Calculated properties

Cu1 La3 S7 Sn1 in P63; r²SCAN; highest phonon frequency: 395 cm-1; highest longitudinal phonon frequency at gamma: 395 cm-1; mean phonon frequency: 185 cm-1; Debye temperature of the mean phonon frequency: 354 K; widest phonon gap: 37 cm-1; zero point energy: 34.3 meV/atom
Zr3Ta5C8 in C2/m, neutral C vacancy (site 1 of 4), 48-atom cell; r²SCAN+SOC; density of states within about 0.4 eV of the Fermi level: 0.250 states/eV per atom
Bi3Se4 in R-3m, -1% uniaxial strain along [0001]; r²SCAN+D3(BJ); volume: 28.9 Å³ per atom [observed: unstrained Bi3Se4 (R-3m): volume 29.67 Å³/atom (diffraction)]
Cu1 Fe1 Ga1 in P63/mmc; r²SCAN; net moment: 0.00 μB per atom
As4 Cd2 Ge1 in Pnma; r²SCAN; rms displacement at 298 K (As, a): 0.106 Å; rms displacement at 298 K (As, b): 0.104 Å; rms displacement at 298 K (As, c): 0.105 Å
Al1 Bi1 In2 Se6 in C2/c; r²SCAN+rVV10; hole density of states mass: 3.4 m_e; effective density of valence states at 300 K: 1.6e+20 per cm³; distance to the next valence band: 0.00 eV
Cr3Si-type Nb3Rh, at 300 K; r²SCAN; median free path (heat carriers): 60 nm; median speed (heat carriers): 2.4 km/s; median lifetime (heat carriers): 28 ps
cubic Y2O3 in Ia-3, Mg on Y's site, site 24d at 0.28 0 0.25; HSE (remark: further charges may be stable); transition level above valence band (+2/+1): 0.65 eV; transition level below conduction band (+2/+1): 5.01 eV; transition level above valence band (+1/-1): 1.18 eV; transition level below conduction band (+1/-1): 4.47 eV
Cu2TiSb in P4/mmm; r²SCAN; absorption of a small sphere in water (400 to 700 nm): 12 μm²/μm³; absorption of a small sphere in water (700 to 1350 nm): 6.0 μm²/μm³
Be1 Mg2 N2 in I4/mmm; GGA-PBEsol; volume: 10.6 Å³ per atom
wurtzite InAs in P63mc, As on In's site, in the growth that favours it most; r²SCAN+rVV10 with HSE06 band edges (remark: further charges may be stable); formation energy with Fermi level in mid gap: 1.18 eV
YAB (YAl3(BO3)4) in R32, substitutional fluorine on the oxygen site, site 9e at 0.15 0 0.5; r²SCAN with HSE06 band edges (remark: further charges may be stable); transition level above valence band (+1/-1): 5.70 eV; transition level below conduction band (+1/-1): 1.67 eV
amorphous 18.8In2O3–37.7ZnO–32.5SnO2–11Ga2O3 (mol%); r²SCAN (remark: a learned potential made the glass); static dielectric constant: 14.799
B24 Sc1 Zr1 in R-3m; r²SCAN; quadrupole coupling size (Zr): 0.754 MHz; highest NQR line (Zr): 0.226 MHz
O8 Rb1 V3(010) in P21/m, VO termination above O, from the bulk band edges; HSE; surface ionization energy: 8.66 eV
Au2 Cu1 F6 in C2/c; r²SCAN; mean Bader charge (Cu): 1.46 e; mean Bader charge (Au): 1.12 e; mean Bader charge (F): -0.62 e
Al6 O12 S1 Sr4 in I-43m, free holes; r²SCAN with spin–orbit coupling (remark: The holes are so heavy that they may hop rather than move in bands, which the calculation assumes); Seebeck coefficient at 900 K (doping 1e+18 per cm³): 823 μV/K; Seebeck coefficient at 900 K (doping 1e+19 per cm³): 624 μV/K; Seebeck coefficient at 900 K (doping 1e+20 per cm³): 426 μV/K; Seebeck coefficient at 900 K (doping 1e+21 per cm³): 222 μV/K
Ga1 O1 Sc3 in P63/mmc; r²SCAN; mean Bader basin volume (Sc): 12.6 Å³; mean Bader basin volume (Ga): 33.7 Å³; mean Bader basin volume (O): 11.3 Å³
ThPtGa in P-62m, dilute Al solute; r²SCAN (remark: it replaces Ga; with a chemical potential of -0.79 eV for the replaced atom); heat of solution from its element: -0.87 eV
Au1 Ca1 La1 Si3 in Fmmm; r²SCAN; quadrupole coupling size (La): 15.2 MHz; highest NQR line (La): 3.08 MHz
Ag1 Ru1 Y2 in P4/mmm, 99Ru Mössbauer spectrum; r²SCAN; isomer shift against Ru metal (Ru): -0.07 mm/s; quadrupole coupling (Ru): 0.34 mm/s; field gradient Vzz (Ru): 4.36 ×10²¹ V/m²; field gradient's asymmetry (Ru): 0.00
Cl6 Ni1 Tl3 in P21/c; r²SCAN+U+rVV10; magnetisation: 0.050 T; spin polarisation at Fermi level: -52 %
Ba1 Cu1 F1 O4 P1(100) in P212121, O termination above O; r²SCAN; calculated gap at face: 0.83 eV
Dy(10-10)/GaAs(100); r²SCAN+rVV10; shortest distance across: 2.78 Å